At the DFT-r2SCAN level, HfCu₄Zn₅ intermetallic (P4/mmm, #123) shows an interband ε2 (0.5 eV) of 105, an interband ε2 (0.75 eV) of 65, an interband ε2 (1 eV) of 36, an interband ε2 (1.25 eV) of 22, an interband ε2 (1.5 eV) of 11 and an interband ε2 (2 eV) of 5.3.
At the DFT-r2SCAN level, Ru₃Rh intermetallic (P6̄m2, #187) shows a plasma frequency of 7.59 eV, a rms Fermi velocity of 6.12 ×10⁵ m/s, a resistivity times mean free path of 5.49 ×10⁻¹⁶ Ω m², a lowest plasma frequency of 6.33 eV, a highest plasma frequency of 8.15 eV and a resistivity times mean free path along best axis of 4.79 ×10⁻¹⁶ Ω m².
At the DFT-r2SCAN level, Ca2Pd3Ga2 (C2/m) shows a bulk modulus of 72 GPa.
At the DFT-r2SCAN level, the titanium manganese aluminum carbide Ti₂Mn₄Al₃C₃ (C2/c, #15) shows a states at the Fermi level of 0.41 per eV per atom.
According to DFT-PBEsol, α-WSnO₄ ((100) biaxial strain, ε = +2.25%) has a volume of 14.1 Å³/atom. In the lab, unstrained WSnO4 (Pnna) shows a volume of 13.65 Å³/atom (diffraction).
According to PBEsol+D3, In₂Ga₂Te₃Se₃ (Cm, #8) has a theoretical band gap of 0.27 eV.
According to DFT-r2SCAN, the scandium tungsten gallium carbide Sc₂W₄Ga₃C₃ (C2/c, #15) has a states at the Fermi level per eV per atom of its element (Sc 3d) of 0.42, a states at the Fermi level per eV per atom of its element (W 5d) of 0.77, a states at the Fermi level per eV per atom of its element (Ga 4s) of 0.028, a states at the Fermi level per eV per atom of its element (Ga 4p) of 0.16 and a states at the Fermi level per eV per atom of its element (C 2p) of 0.086.
According to DFT-r2SCAN, the scandium rhodium oxide Sc₃RhO (Cmcm, #63) has a mean Bader basin volume (Sc) of 11.9 Å³, a mean Bader basin volume (Rh) of 31.1 Å³ and a mean Bader basin volume (O) of 12.8 Å³.